[rVV10] BiTeH (No. 2): V/N = 30.0 Å³/atom
[r²SCAN] ScFe4Al8 (I4/mmm): V/N = 14.2 Å³/atom
[r²SCAN] RaHgAs2O7 (P-1): V/N = 15.7 Å³/atom
[HISS] Ni5Co7 (No. 25), +2% uniaxial strain parallel to [001] (remark: doubtful): V/N = 12.2 Å³/atom
[r²SCAN] ZnPdNiSc (No. 216): V/N = 14.7 Å³/atom
[r²SCAN] Ti5CrGa2 (P-4m2): V/N = 15.9 Å³/atom
[r2SCAN+rVV10] Ti3HfN4 (No. 65): V/N = 10.0 Å³/atom
[r²SCAN] Mg5Al6O14 (P2/m): V/N = 9.4 Å³/atom
[r2SCAN+rVV10] Ru3Se5F2 (No. 4): V/N = 16.6 Å³/atom
[r2SCAN+D4+SOC] C12H8AuN5O3 (No. 5), -1.5% (001) biaxial strain: V/N = 11.1 Å³/atom
[r2SCAN+U] CoYSr2O5 (No. 12): V/N = 13.1 Å³/atom
[optPBE-vdW] BiInNi2 (No. 99): V/N = 18.7 Å³/atom
[PET-MAD-S 1.6 (machine-learned potential)] B3PAsSb (No. 44), under 3 GPa pressure: V/N = 14.0 Å³/atom
[optB86b-vdW] TiS2 (titanium(IV) sulfide) (No. 194): V/N = 18.5 Å³/atom; vs experiment: TiS2 (C2/m): volume 39.12 Å³/atom (diffraction)
[HSE06] Pt3KCsSe4 (No. 42): V/N = 30.1 Å³/atom
[r²SCAN] BiNbTi2 (No. 123): V/N = 18.9 Å³/atom
[r2SCAN+U] FeCaGe2O6 (No. 15): V/N = 12.2 Å³/atom
[r²SCAN] Ga4Au4Ca (No. 137): V/N = 19.6 Å³/atom
[r²SCAN] Fe4TbSi2 (No. 58), without spin polarization: V/N = 13.0 Å³/atom
[PET-OMAD-S (machine-learned potential)] Mg3HgO4 (P3m1): V/N = 13.1 Å³/atom
[r2SCAN+rVV10] SnSi3Ge4 (No. 156): V/N = 22.9 Å³/atom
[PBEsol] WRuCo2 (I-4m2): V/N = 12.3 Å³/atom
[r²SCAN] Zn4CdS5 (No. 156): V/N = 20.7 Å³/atom
[r²SCAN] Cu3La4O4Se4 (No. 121): V/N = 19.1 Å³/atom